Calculated properties

At the r2SCAN level, MoSnSb in No. 70 shows a λ at the reflectance dip of 720 nm and a reflectance at the dip of 45 %.

At the r2SCAN level, Nb2Ti2CN3 in Pm shows a Ti-site bond length averaged over the 6 nearest neighbours of 2.190 Å.

At the MACE-MPA-0 (machine-learned potential) level, FeRhPd in P4/nmm shows an incompressibility of 179 GPa.

At the r2SCAN+rVV10 level, La₂MgNiBi in No. 123 shows a plasma energy ħω_p of 3.69 eV, an rms Fermi velocity ⟨v_F²⟩^(1/2) of 5.34 ×10⁵ m/s, a ρ_0 × λ of 20.3 ×10⁻¹⁶ Ω m², a lowest Drude plasma frequency of 2.30 eV, a largest intraband plasma frequency of 4.22 eV and a ρ_0λ along the best axis of 16.2 ×10⁻¹⁶ Ω m².

At the HSEsol level, SrCaAl in No. 129 shows a lowest optical-branch frequency at the BZ center (negative for an imaginary mode) of 75.49 cm^-1.

At the r2SCAN+rVV10 level, C₁₇H₁₅N₂O₃P in No. 2 shows a hole mass 9° off [11̄0] of 34 m0 and a hole mass 11° off [111] of 43 m0.

According to HSE06+D3, Tl₂SrSe₂ in No. 166 has a calculated energy gap of 1.74 eV.

At the r2SCAN+DMFT on the frontier bands at 600 K level, BaCoTeO6 in P312 (bands: r2scan, kelvin: 600) shows an instantaneous m_loc along one axis (DMFT, frontier bands) of 1 Bohr magnetons.

Measurements on La2O3 (P-3m1) find a formation enthalpy of -1799 kJ/mol (298 K). At the PBE level, cubic La2O3 in Ia-3 shows an enthalpy of formation of -3.43 eV per atom.

Experiment gives Co0.5Ni0.5 (alloy, Fm-3m) a saturation moment per atom of 1.14 μB. Experiment gives CoNi (alloy, Fm-3m) an ordered moment of 1.8 μB (for Co, neutron diffuse scattering). At the r2SCAN level, CoNi in R-3m shows a largest atomic magnetic moment of 1.95 Bohr magnetons, a net magnetization of 1.40 T, a magnitude of the spin polarization at the Fermi level of 75 % and an energetic preference for ferromagnetism over the lowest-lying alternative ordering of 14 meV per magnetic atom.

At the r2SCAN level, Zr₃Pd₂Al₄ in No. 12 shows an average interband ε₂ between 800 and 2500 nm of 33.

At the r2SCAN level, the (010) surface of Sr2YNbO6 in P21/c (ending in O over O and SrO, from the bulk band edges) shows a surface electron affinity χ of 2.54 eV.

According to r2SCAN+rVV10, CsSeCN (cesium selenocyanate) in No. 62 has a calculated energy gap of 4.22 eV.

At the r2SCAN level, Pd5Ga3 in Pbam shows a calculated energy gap of 0.00 eV.

At the r2SCAN level, NaBaSc(BO₃)₂ in No. 148 shows an E_above_hull of 0.0 meV atom⁻¹, a cohesive energy of the solid of 6.34 eV per atom and a crystal density of 3.90 g/cm³.

According to r2SCAN+U, Ca₂LaMoO₆ in No. 14 has a single-crystal elastic constant C11 of 209 GPa, a single-crystal elastic constant C12 of 112 GPa, a single-crystal elastic constant C13 of 88.1 GPa, a single-crystal elastic constant C22 of 244 GPa, a single-crystal elastic constant C23 of 81.9 GPa and a single-crystal elastic constant C33 of 196 GPa.

According to r2SCAN, HfMoN2 in P63/mmc has a volume per atom of 10.9 Å3/atom.

At the r2SCAN level, Cu in R-3m shows a mean atoms-in-molecules (AIM) basin volume for Cu of 11.4 Å^3.

At the r2SCAN+rVV10+SOC level, LuO₂ in No. 2 shows a volume per atom of 12.3 Å3/atom.

According to r2SCAN, Er₃Cu₄Si₄ in No. 71 has a relative increase in electrical resistivity with temperature at 300 K of 0.38 % per K, a specific electrical resistance at 77 K of 2.8 μΩ cm, a ρ_wire (8 nm, 300 K, best of three axes) of 30 μΩ cm, a current-weighted electron mean free path at 300 K of 16 nm, a Drude relaxation time at 300 K of 24 fs and a carrier thermal conductivity at 300 K according to the Wiedemann–Franz law of 37 W/m-K.

According to r2SCAN + spin-orbit coupling, Bi₂CuTaO₆ in No. 14 has a spin-orbit-induced spin splitting in the valence band of 0.00 meV, a valence-band spin-splitting constant of 0.00 eV Å, a SOC-induced conduction-band spin splitting of 0.00 meV and a spin-splitting parameter α of the conduction band of 0.00 eV Å.

At the r2SCAN+rVV10 shifted to the HSE06 gap level, RaAtF in P4/nmm shows a long-wavelength refractive index of 2.01, an electronic part of the relative permittivity (ε_el) of 4.02, a refractive index n (λ = 589 nm) of 2.07, a long-wavelength refractive-index anisotropy of 0.010, a 589 nm birefringence of 0.011 and an Abbe number of 23.

At the r2SCAN level, YVIr2Sb2 in Pmn21 shows a principal component of the electric field gradient at the yttrium site of -2.33 ×10²¹ V/m², an asymmetry parameter η of the Y EFG tensor of 0.18, a principal component of the electric field gradient at the vanadium site of -1.23 ×10²¹ V/m², an asymmetry parameter η of the V EFG tensor of 0.15, an abs(C_Q) for V of 1.55 MHz and a highest zero-field quadrupole resonance frequency of the V nuclei of 0.331 MHz.

According to r2SCAN, a dilute Mn impurity in ThCr2Si2-type BaRu₂As₂ (remark: it replaces Ru) has a solution energy E_sol at solute saturation of 0.85 eV, a ΔV on adding the solute of -0.9 Å³ per solute atom and a magnetic moment of the solute atom of 3.4 Bohr magnetons.

At the r2SCAN+rVV10 level, Ba₅RhBr₅ in No. 12 shows a mean atoms-in-molecules (AIM) basin volume for Ba of 30.7 Å^3, a mean atoms-in-molecules (AIM) basin volume for Rh of 48.2 Å^3 and a mean atoms-in-molecules (AIM) basin volume for Br of 44.2 Å^3.

According to r2SCAN+rVV10 shifted to the HSE06 gap, C₄H₁₀NO₅P in No. 2 has a n (λ = 589 nm, E at 29° to b) of 1.52, a n (λ = 589 nm, E at 31° to c) of 1.57 and an index of refraction at 589 nm along a principal axis tilted 42° from a of 1.62.

At the r2SCAN + spin-orbit coupling level, hole carriers in Ag₂MgGeSe₄ in No. 82 (remark: The undoped crystal's own electrons and holes change the coefficient by 10 μV/K or more up to 10¹⁸ per cm³ at 900 K, and the second set's often at heavier doping and lower temperature too. Those values hang on the gap, and on giving electrons and holes the same relaxation time. r2SCAN usually makes a gap too narrow. HSE06 gives these bands a gap of 1.54 eV) shows a (S²σ/τ)_max at T = 300 K of 15 ×10¹⁰ W/(m K² s), a (S²σ/τ)_max at T = 600 K of 32 ×10¹⁰ W/(m K² s) and a (S²σ/τ)_max at T = 900 K of 42 ×10¹⁰ W/(m K² s).

At the r2SCAN level, Sr4AgSn8 in Pmm2 shows a Fermi-level density of states g(E_F) in the presence of SOC of 0.52 per eV per atom.

According to r2SCAN, CaCuAuP in P4/nmm has a mean atoms-in-molecules (AIM) basin volume for Ca of 13.3 Å^3, a mean atoms-in-molecules (AIM) basin volume for Cu of 12.3 Å^3, a mean atoms-in-molecules (AIM) basin volume for Au of 25.2 Å^3 and a mean atoms-in-molecules (AIM) basin volume for P of 24.2 Å^3.

According to r2SCAN, NiZn2Al6 in P-62m has an enthalpy of formation of -0.13 eV per atom.

At the Stillinger-Weber (force field) level, ZnTe (zinc telluride) in No. 136 shows a lowest optical-branch frequency at the BZ center (negative for an imaginary mode) of 25.93 cm^-1.

At the r2SCAN+rVV10 with HSE06 band edges level, cubic Si(110)/tetragonal ZnSnP₂(110) (remark: not checked against measurements) shows an E_v(Si) - E_v(ZnSnP₂) of 0.02 eV and an E_c(Si) - E_c(ZnSnP₂) of -0.58 eV.